DFT results

| compound | symmetry | case | functional | mean-field Néel temperature T_N from HSE06 energy mapping [K] | Curie-Weiss temperature from HSE06 energy mapping [K] | width of the magnon spectrum from mapping HSE06 energies of magnetic orders onto a spin model [meV] | magnon speed from a fit to HSE06 energies of magnetic configurations [km s⁻¹] | measured |
|---|---|---|---|---|---|---|---|---|
| NiO | #225 | transition: Néel | HSE06 fit to orders | 439 | -401 | 119 | 40.5 | Curie-Weiss temperature -1310 K, highest magnon energy 117 meV (roughly, at 78 K, by inelastic neutron scattering, on a crystal with four domains) |
| Ni₆O₅F₂ | #166 | transition: Néel | HSE06 fit to orders | 419 | -318 | 127 | 27.1 | - |